First-principles data

At the r²SCAN+D4 level, Cs3AuO [P6_3/mmc] shows an average volume per atom of 37 Å3/atom. Experiment gives it a volume of 37.49 Å³/atom (diffraction). At the BLYP level, cementite (Fe3C) [Pnma] shows an average volume per atom of 10 Å3/atom. Measurements on it find a volume of 9.68 Å³/atom (220 K, diffraction). At the r²SCAN+rVV10 level, Ag2Pd3Zn [P4/mmm] shows an average volume per atom of 15 Å3/atom. According to r2SCAN, TiMnPt14 [P4/mmm] has an average volume per atom of 15 Å3/atom.